GGA-PBEsol gives hexagonal ZnKSb (P6_3/mmc, no. 194) an elastic stiffness coefficient c33 of 29.90 GPa, an elastic stiffness coefficient c44 of 12.09 GPa, a ν_H of 0.216, a polycrystalline longitudinal sound velocity of 3.638 km s⁻¹, a transverse sound velocity v_t of the polycrystalline aggregate of 2.190 km s⁻¹ and a θ_D^el of 230.7 K.

DFT-LDA gives θ-Al2Cu (I4/mcm) a volume per atom of 14.0 Å³/atom. As measured, it has a volume of 14.96 Å³/atom (diffraction).

r²SCAN gives orthorhombic Cs2GeP2O7 (Pba2, no. 32) a density of 3.96 g/cc, an energy relative to competing phases of 50 meV per atom and a crystal binding energy relative to isolated atoms of 4.88 eV per atom.

r²SCAN+U fit to orders predicts that triclinic FeKPO4 (P-1, no. 2) (transition: Néel) has a θ_CW (fit to energies of magnetic configurations) of 81 K, a magnon bandwidth from energy mapping of 31 meV and a magnon speed from a fit to the energies of magnetic configurations of 2.3 km s⁻¹.

PET-OMAD-S (machine-learned potential) gives hexagonal NbAs (P-6m2, no. 187) a K_0 of 152 GPa. Measurements on NbAs (tetragonal, I41md) find a bulk modulus of 180 GPa (high-pressure XRD).

r²SCAN predicts that tetragonal AcPrO2Te (P4/nmm, no. 129) (remark: 4f levels left out) has a calculated band-gap energy of 2.46 eV.

GGA-PBE gives tetragonal Al2InNAs2 (I-4m2, no. 119) a polycrystalline shear modulus in the Voigt-Reuss-Hill approximation of 35.33 GPa, a VRH-averaged elastic modulus E of 92.04 GPa, an elastic stiffness coefficient c11 of 135.6 GPa, an elastic stiffness coefficient c12 of 60.73 GPa, an elastic stiffness coefficient c13 of 58.52 GPa and an elastic stiffness coefficient c33 of 89.01 GPa.

anisotropic Eliashberg theory in r²SCAN gives tetragonal BiThSb (I4/mmm, no. 139) an anisotropic Migdal–Eliashberg critical temperature T_c calculated with r²SCAN of 0.0 K.

r²SCAN predicts that BaHfN2 (P63/mmc) has a shear modulus of 99 GPa and an E of 244 GPa.

PET-OMAD-S+D3(BJ) (machine-learned potential) gives a 2D sheet of rhombohedral ordered InSe0.5S0.5 (R3m, no. 160) (2 layers) a cleavage energy of 0.54 J/m^2.

r²SCAN predicts that orthorhombic Zn3Cu (Pmm2, no. 25) has a net magnetization of 0.00 μB/atom.

HSE gives rhombohedral FeCuO2 a calculated direct band gap of 2.11 eV.

r²SCAN+rVV10 predicts that rhombohedral TiFeO2 (R-3m, no. 166) has a calculated band-gap energy of 0.00 eV.

PBEsol, quasi-harmonic to first order gives orthorhombic Ga3Si5P2 (Pmm2, no. 25) a mean linear thermal expansivity at room temperature calculated with the PBEsol functional of 3.5 ppm/K, a linear thermal expansivity α averaged from 300 K to 1000 K using the PBEsol functional of 4.4 ppm/K, a thermodynamic Gruneisen parameter γ_th from PBEsol at room temperature of 0.49 and a PBEsol temperature derivative of pressure at constant volume at room temperature of 0.84 MPa/K.

DFT-LDA predicts that KAu2 Laves phase (P63/mmc) has a formation enthalpy of -0.29 eV per atom.

r²SCAN+rVV10 gives rhombohedral Bi2BaS4 (R-3m, no. 166) a formation enthalpy of -0.95 eV per atom.

r²SCAN, from the optical spectrum predicts that tetragonal Pt2CaSi2 (I4/mmm, no. 139) has a conduction-electron plasma energy of 5.44 eV.

PET-OMat-S+D3(BJ) (machine-learned potential) predicts that zinc-blende CdTe (+1% biaxial strain in the (001) plane) has a volume per atom of 34.9 Å³/atom. In experiments on unstrained CdTe (F-43m), the volume is 34.01 Å³/atom (diffraction).

PET-OMat-S (machine-learned potential) predicts that hexagonal VTaC2 (P-6m2, no. 187) has a polycrystalline shear modulus in the Voigt-Reuss-Hill approximation of 75.26 GPa, a VRH-averaged elastic modulus E of 203.7 GPa, an elastic stiffness coefficient c11 of 311.8 GPa, an elastic stiffness coefficient c12 of 264.9 GPa, an elastic stiffness coefficient c13 of 87.44 GPa and an elastic stiffness coefficient c33 of 581.5 GPa.

r²SCAN+rVV10 gives BaFe2(CN)4 (P1) a density of 3.38 g/cc, an energy relative to competing phases of 394 meV per atom and a crystal binding energy relative to isolated atoms of 5.68 eV per atom.

r²SCAN+U predicts that orthorhombic Co2LiO4 (Imma, no. 74) has a density of 4.86 g/cc.

an optimally tuned hybrid (PBE-based) predicts that scheelite-type LuAsO4 has a tuned short-range exact-exchange mixing parameter of 29.3 % and a quadratic spread of the Wannier function used to tune the functional of 0.90 Å².

r²SCAN gives tetragonal MnMgRbSb2 (P4_222, no. 93) a density of 4.28 g/cc, an energy relative to competing phases of 43 meV per atom, a crystal binding energy relative to isolated atoms of 2.65 eV per atom and an electronic DOS g(E_F) of 0.24 per eV per atom.

r²SCAN+rVV10 gives tetragonal NiPbBr6 (P4_2/m, no. 84) a density of 5.42 g/cc, an energy relative to competing phases of 92 meV per atom and a crystal binding energy relative to isolated atoms of 2.68 eV per atom.